{"formula": "MgPuCl6", "sg": "C2/m", "xc": "r2SCAN+rVV10", "calculated monolayer band gap [eV]": 1.18, "calculated smallest monolayer direct gap within a single spin channel [eV]": 1.31, "calculated monolayer bandgap with SOC [eV]": 1.25}
{"formula": "K2 O8 Rb1 Tb1 V2(01-11) surface", "sg": "P-3m1, trigonal", "case": "terminated by half a plane of Rb over KO, from the bulk band edges", "xc": "HSE06 hybrid DFT", "remark": "4f levels left out", "surface ionization potential [eV]": 5.96}
{"formula": "MgCdSi2As4", "sg": "I-4", "case": "Cd vacancy, in the growth that favours it most", "xc": "r2SCAN with HSE06 band edges", "formation energy at the VBM for charge state +2 [eV]": 2.49, "formation energy at the VBM for charge state +1 [eV]": 2.91, "formation energy at the VBM for charge state 0 [eV]": 2.62, "formation energy at the VBM for charge state -1 [eV]": 2.73, "formation energy at the VBM for charge state -2 [eV]": 3.18}
{"formula": "Mg2Cd3Se5", "sg": "I-4m2", "case": "In on Cd's site, site 4e at 0 0 0.2, in the growth that favours it most", "xc": "r2SCAN+rVV10 with HSE06 band edges", "formation energy at the VBM for charge state +1 [eV]": -1.47, "formation energy at the VBM for charge state 0 [eV]": 0.75}
{"formula": "La1 Ru1 Sn3", "sg": "Pm-3n, cubic", "xc": "r2SCAN meta-GGA", "Re ε_r at 633 nm wavelength": 3.3, "imaginary part of the dielectric function at 633 nm": 27}
{"formula": "N5 V4", "sg": "I4/m, tetragonal", "xc": "r2SCAN meta-GGA", "density of states N(E) averaged over approximately E_F ± 0.4 eV [states/eV per atom]": 0.552}
{"formula": "S1 Sc2 Se2", "sg": "C2/m, monoclinic", "xc": "r2SCAN meta-GGA", "n-type DOS effective mass [m₀]": 1.1, "N_c at 300 K [cm^-3]": 3e+19, "energy separation to the next conduction band [eV]": 0.39, "hole effective mass [m₀]": 0.59, "m_h* (DOS) [m₀]": 0.73, "effective density of states in the valence band at 300 K [cm^-3]": 1.6e+19}
{"formula": "Ag2 O2 Zn1", "sg": "P4_32_12, tetragonal", "xc": "r2SCAN meta-GGA", "nearest-neighbour Zn–O distance [Å]": 1.95, "nearest-neighbour Ag–O distance [Å]": 2.15}
{"formula": "calcio-olivine (dicalcium silicate)", "case": "Ca vacancy, Wyckoff position 4a (0, 0, 0)", "xc": "r2SCAN with HSE06 band edges", "remark": "further charges may be stable", "ZPL (e⁻ capture at q = -1) [eV]": 3.53, "E_rel (e⁻ capture at q = -1) [eV]": 1.16, "avg. phonon energy (e⁻ capture at q = -1) [meV]": 70, "lower bound on the Huang–Rhys factor S for electron capture in charge state -1": 16.6, "configuration-coordinate crossing-point barrier for electron capture by the -1 charge state [eV]": 1.20, "peak emission energy E_em for electron capture at charge -1 (if radiative) [eV]": 2.36}
{"formula": "cubic strontium magnesium tungstate", "case": "electron transport", "xc": "HSE06 + SOC", "maximum PF/τ at 300 K [×10¹⁰ W/(m K² s)]": 35, "maximum PF/τ at 600 K [×10¹⁰ W/(m K² s)]": 60, "maximum PF/τ at 900 K [×10¹⁰ W/(m K² s)]": 72}
{"formula": "C16H16CaO5S", "sg": "Cmc2_1, orthorhombic", "xc": "r2SCAN+rVV10", "pressure derivative of the band gap [meV/GPa]": -68.0, "calculated dE_g/d ln V [eV]": 0.83, "calculated direct band gap deformation potential ∂E_g,dir/∂ln V [eV]": 0.72, "inverse volume compressibility [GPa]": 12.2}
{"formula": "Li6UO6", "sg": "R-3m", "xc": "DFT (PBEsol)", "volume [Å3/atom]": 11.4, "experiment": "volume = 11.35 Å³/atom (diffraction)"}
{"formula": "ThCr2Si2-type BaCo2As2", "xc": "r2SCAN meta-GGA", "number of 5p electrons per barium atom in filled states": 6.0, "Ba 5p-band center vs. E_F (occupied states) [eV]": -14.05, "number of 3d electrons per cobalt atom in filled states": 7.9, "Co 3d-band center vs. E_F (occupied states) [eV]": -2.17, "number of 4s electrons per arsenic atom in filled states": 1.7, "As 4s-band center vs. E_F (occupied states) [eV]": -11.68}
{"formula": "β-NaLiSO4", "sg": "P31c", "xc": "r2SCAN meta-GGA", "formation enthalpy [eV per atom]": -2.01}
{"formula": "mullite-type NdMn2O5", "case": "absolute temperature 600 K", "xc": "r2SCAN+U", "phonon thermal conductivity in the a direction inside one 100 nm grain [W/mK]": 3.0, "lattice thermal conductivity along the b axis within a single 100 nm grain [W/mK]": 4.2, "κ_L along c in a single 100 nm grain [W/mK]": 5.1}
{"formula": "Pb4SBr6", "sg": "Cm", "xc": "r2SCAN+rVV10", "energy separation between the two highest valence bands [eV]": 0.16}